## Sn2CrInCl8 (space group P-1)
r2SCAN+U+rVV10 results
effective mass of electrons: 3.10 m_0

## CuAu-type GaInAs2
hybrid DFT (HSE06) results
calculated E_gap: 0.62 eV
experiment: Ga0.5In0.5As (alloy, F-43m): band gap = 0.72 eV (polycrystal, 300 K, direct, n = 5e16 to 2.5e18 cm-3, photoconductivity)

## Pr2Fe2O3Se2 (space group I4/mmm)
SOGGA results
magnetic moment per atom: 1.18 μ_B/atom

## In2Ag2GeSe6 (space group Cc)
r2SCAN with spin–orbit coupling results
remark: The undoped crystal's own electrons and holes change the coefficient by 10 μV/K or more up to 10¹⁹ per cm³ at 900 K, and the second set's often at heavier doping and lower temperature too. Those values, of which some even have their sign reversed, hang on the gap, and on giving electrons and holes the same relaxation time. r2SCAN usually makes a gap too narrow. HSE06 gives these bands a gap of 1.34 eV
undoped Seebeck coefficient α at 600 K (scattering rate ∝ DOS): -667 μV/K
undoped Seebeck coefficient α at 900 K (scattering rate ∝ DOS): -435 μV/K

## VTi7C4 (space group R3m)
MACE-MPA-0 (machine-learned potential) results
softest optical mode frequency at q = 0 (negative if unstable): 190.1 cm⁻¹

## Al3Cu2CoZrHf2 (space group Amm2)
DFT (r2SCAN) results
ΔHf: -0.49 eV atom⁻¹

## Na2AcYSe4 (space group P2/m)
SevenNet-0 (machine-learned potential) results
Voigt–Reuss–Hill shear modulus: 17.47 GPa
Hill-averaged Young's modulus: 44.69 GPa
Poisson's ratio from the Hill-averaged bulk and shear moduli: 0.279
aggregate compressional wave velocity VP: 3.410 km/s
polycrystalline shear wave velocity: 1.888 km/s
elastic-constant Debye temperature TD: 204.5 K

## LaTeF (space group P4/nmm)
DFT (r2SCAN) results
energy above the hull (EAH): 49 meV/atom
atomization energy per atom: 5.38 eV atom⁻¹
crystal density: 6.66 g/cc
formation energy E_f calculated with spin–orbit coupling (SOC): -3.017 eV atom⁻¹

## GaNi2Y2 (space group Cmmm)
DFT (r2SCAN) results
C44: 39.4 GPa
C55: 53.8 GPa
C66: 55.1 GPa

## Mg5Pd4Pt (space group P4/mmm)
DFT (r2SCAN) results
reflectance at 450 nm: 55 %
reflectance at 550 nm: 63 %
reflectance at 633 nm: 69 %
reflectance at 650 nm: 70 %

## WSeS (space group P-6m2), fluorine dopant on a selenium site (F_Se)
hybrid DFT (HSE06) results
remark: further charges may be stable
charge-state transition level (0/+) referenced to the VBM: 1.03 eV
charge-state transition level (0/+) under the CBM: 0.15 eV

## ThPo2Br2 (space group C2/m)
r2SCAN+rVV10 results
mean force-constant self-term for Th: 144 N/m
mean force-constant self-term for Po: 74 N/m
mean force-constant self-term for Br: 60 N/m

## GaAl7N8 (space group Cm), interstitial N
r2SCAN with HSE06 band edges results
300 K emission peak width (FWHM) for capture of a VBM hole by the -1 charge state: 0.70 eV

## Li3NbO4 (space group I4/mmm), +0.75% biaxial strain in the (110) plane
DFT-PBEsol results
V/N: 9.0 Å³/atom
experiment: unstrained Li3NbO4 (C2/m): volume = 9.48 Å³/atom (300 K, diffraction)

## CaAsP2 (space group P-1), (010) slab
DFT (r2SCAN) results
E_surf: 0.44 J/m^2

## Pm-3m BaSnO3(100) on Fm-3m CaO(100)
r2SCAN+rVV10 results
work of separation W_sep: 1.45 J/m^2
shortest interatomic distance across the interface: 2.09 Å
interfacial dipole energy: 1.24 eV